Simulation summary

r2SCAN meta-GGA gives the La-Li-In compound LaLiIn5 in P4/mmm a mean density of states in a window of roughly ±0.4 eV centred on E_F of 0.408 states/eV per atom.

Experimentally, SnS2 (P-3m1) has a highest zone-centre phonon of 339 cm⁻¹ (single crystal, room-temperature far-infrared reflectivity). r2SCAN+D3(BJ) predicts that SnS2 in Ibam (remark: without LO-TO splitting) has a maximum zone-center phonon frequency (no LO-TO splitting) of 402 cm⁻¹.

r2SCAN+rVV10 predicts that a sheet of GeBiGaTe4 in C2/m (2 layers) (remark: doubtful: the cells may differ in a second way, such as a distortion that only some of them made, so their differences needn't come from the stated change) has a cleavage energy E_cl of -0.08 J/m2.

r2SCAN+rVV10 gives Ti5Te8 (titanium telluride) in C2/m a N(E_F) with SOC of 0.37 per eV per atom.